tetragonal manganese borohydride (I41/acd) / HSE06 / calculated Eg: 5.30 eV
trigonal InCuS2 (P3m1), in the YCuS2 lattice / r2SCAN (remark: without LO-TO splitting) / highest phonon wavenumber at q = 0 (without LO–TO splitting): 336 1/cm [experiment: unstrained InCuS2 (I-42d): highest zone-centre phonon = 328 cm⁻¹ (infrared spectroscopy)]
monoclinic Zn3Se2S (Cc), (010) slab / RPBE / RPBE ΔE_ads(*H): 1.62 eV
monoclinic TlPb2YBr8 (P2/m) / r2SCAN+rVV10 / distance to the convex hull: 63 meV per atom / crystal binding energy relative to isolated atoms: 3.41 eV per atom / calculated density: 5.17 g/cm^3 / formation energy per atom including spin-orbit coupling: -1.286 eV per atom